DFT results

Calculations on ZnPdO2 (P42/mmc) (temperature: 300) with Boltzmann equation in r²SCAN yield an orientation-averaged phonon thermal conductivity at 300 K from r²SCAN Boltzmann transport calculations of 33.98 W/(m·K), a minimum over directions of the lattice thermal conductivity κl at 300 K from r2SCAN Boltzmann transport of 18.02 W/(m·K), a κL,max/κL,min at 300 K (r2SCAN, BTE) of 2.33, a r2SCAN BTE mode-averaged phonon linewidth normalized by frequency at 300 K of 0.59 % and an off-diagonal share of the lattice thermal conductivity at 300 K from r2SCAN Boltzmann transport of 0.64 %.

With Boltzmann equation in r²SCAN, we obtain for Cd1 P2 (No. 98) (temperature: 300) an orientation-averaged phonon thermal conductivity at 300 K from r²SCAN Boltzmann transport calculations of 5.22 W/(m·K), a lowest directional κL at 300 K (r2SCAN) of 4.35 W/(m·K), a lattice thermal conductivity anisotropy κ_max/κ_min at 300 K (r2SCAN) of 1.6, a r2SCAN average phonon linewidth-to-frequency ratio at 300 K of 1.6 % and an off-diagonal share of the lattice thermal conductivity at 300 K from r2SCAN Boltzmann transport of 1.44 %. Measurements on Cd1 P2 (P43212) find a thermal conductivity of 15 W/(m K) (single crystal, 300 K).